| compound | space group | measured | theory | result |
|---|---|---|---|---|
| monoclinic CsKCuCl4 | P21/m, monoclinic | - | hybrid DFT (HSE06) | largest sphere-integrated Cu moment magnitude 0.67 μB |
| monoclinic RbCoIrCl6 | C2, monoclinic | - | hybrid DFT (HSE06) | largest sphere-integrated Co moment magnitude 2.69 μB |
| cubic Cs2WI6 | Fm-3m, cubic | - | hybrid DFT (HSE06) | largest sphere-integrated W moment magnitude 1.49 μB |
| triclinic BaAg2CuV2O8 | P-1, triclinic | - | hybrid DFT (HSE06) | largest sphere-integrated Cu moment magnitude 0.77 μB |
| Cs3Fe2Cl9 | P63/mmc | ordered moment = 4.23 μB (for Fe, at 1.6 K, by neutron diffraction, on a powder) | hybrid DFT (HSE06) | largest sphere-integrated Fe moment magnitude 4.05 μB; largest sphere-integrated Cl moment magnitude 0.14 μB |
| monoclinic BaCeMnN4 | P21/m, monoclinic | - | hybrid DFT (HSE06) | largest sphere-integrated Mn moment magnitude 0.79 μB; largest sphere-integrated Ce moment magnitude 0.17 μB |
| C28H26CuN4O10 | P-1 | - | hybrid DFT (HSE06) | largest sphere-integrated Cu moment magnitude 0.75 μB |
| monoclinic C14H12CuN4O4 | P21/c, monoclinic | - | hybrid DFT (HSE06) | largest sphere-integrated Cu moment magnitude 0.72 μB |
| V2O3 | C2/c | ordered moment = 1.2 μB (monoclinic, for V, neutron diffraction) | hybrid DFT (HSE06) | largest sphere-integrated V moment magnitude 1.48 μB |
| W2OF8 | P2/c | - | hybrid DFT (HSE06) | largest sphere-integrated W moment magnitude 0.72 μB |
| orthorhombic CsBaVF6 | Imma, orthorhombic | - | hybrid DFT (HSE06) | largest sphere-integrated V moment magnitude 1.53 μB |
| orthorhombic La9Ni5O19 | Fmm2, orthorhombic | - | hybrid DFT (HSE06) | largest sphere-integrated Ni moment magnitude 1.64 μB; largest sphere-integrated O moment magnitude 0.19 μB |
| orthorhombic Sr6Ca2CoFe7O24 | Cmm2, orthorhombic | - | hybrid DFT (HSE06) | largest sphere-integrated Fe moment magnitude 3.52 μB; largest sphere-integrated Co moment magnitude 2.73 μB; largest sphere-integrated O moment magnitude 0.19 μB |
| CsCuRuF6 | C2/c | - | hybrid DFT (HSE06) | largest sphere-integrated Cu moment magnitude 0.83 μB; largest sphere-integrated Ru moment magnitude 0.65 μB |
| rhombohedral Nb3MoSeS7 | R3m, rhombohedral | - | hybrid DFT (HSE06) | largest sphere-integrated Nb moment magnitude 0.51 μB |
| rhombohedral AcCo2PaO6 | R-3, rhombohedral | - | hybrid DFT (HSE06) | largest sphere-integrated Co moment magnitude 2.58 μB |
| triclinic Ni3(P2O7)2 | P1, triclinic | - | hybrid DFT (HSE06) | largest sphere-integrated Ni moment magnitude 1.80 μB; largest sphere-integrated O moment magnitude 0.46 μB |
| monoclinic Li2Cu2TiTe4 | C2/m, monoclinic | - | hybrid DFT (HSE06) | largest sphere-integrated Ti moment magnitude 0.34 μB |
| monoclinic lanthanum nickel manganese oxide | C2/m, monoclinic | La2NiMnO6 (double perovskite): ordered moment = 3 μB (ceramic, for Mn, neutron diffraction), ordered moment = 1.9 μB (ceramic, for Ni, neutron diffraction) | hybrid DFT (HSE06) | largest sphere-integrated Mn moment magnitude 2.72 μB; largest sphere-integrated Ni moment magnitude 1.67 μB |
| Bi2CuMnO6 | C2 | - | hybrid DFT (HSE06) | largest sphere-integrated Mn moment magnitude 2.68 μB; largest sphere-integrated Cu moment magnitude 0.73 μB |
| Ba6UO8 | Fm-3m | - | hybrid DFT (HSE06) | largest sphere-integrated U moment magnitude 0.97 μB |
| rhombohedral HgMnI2 | R-3m, rhombohedral | - | hybrid DFT (HSE06) | largest sphere-integrated Mn moment magnitude 4.62 μB |
| trigonal InV2Cl6 | P-31m, trigonal | - | hybrid DFT (HSE06) | largest sphere-integrated V moment magnitude 2.42 μB; largest sphere-integrated In moment magnitude 0.29 μB |
| triclinic SrLa3Ti4O12 | P1, triclinic | - | hybrid DFT (HSE06) | largest sphere-integrated Ti moment magnitude 0.66 μB |
| dittmarite-type NH4CoPO4·H2O | - | - | hybrid DFT (HSE06) | largest sphere-integrated Co moment magnitude 2.62 μB |
| monoclinic Cu4PtO5 | P2/m, monoclinic | - | hybrid DFT (HSE06) | largest sphere-integrated Cu moment magnitude 0.69 μB; largest sphere-integrated O moment magnitude 0.14 μB |
| trigonal FeRhI6 | P-31m, trigonal | - | hybrid DFT (HSE06) | largest sphere-integrated Fe moment magnitude 3.94 μB |
| monoclinic TiIrO4 | Pc, monoclinic | - | hybrid DFT (HSE06) | largest sphere-integrated Ir moment magnitude 0.47 μB; largest sphere-integrated O moment magnitude 0.16 μB |
| monoclinic Ba2CrO4 | P21/c, monoclinic | - | hybrid DFT (HSE06) | largest sphere-integrated Cr moment magnitude 1.50 μB |
| monoclinic Na3Y3MoO8 | C2/m, monoclinic | - | hybrid DFT (HSE06) | largest sphere-integrated Mo moment magnitude 1.12 μB |
| triclinic KMnMo2O8 | P-1, triclinic | - | hybrid DFT (HSE06) | largest sphere-integrated Mn moment magnitude 3.29 μB |
| tetragonal LiNiPdF6 | P42nm, tetragonal | - | hybrid DFT (HSE06) | largest sphere-integrated Ni moment magnitude 1.74 μB; largest sphere-integrated Pd moment magnitude 0.63 μB |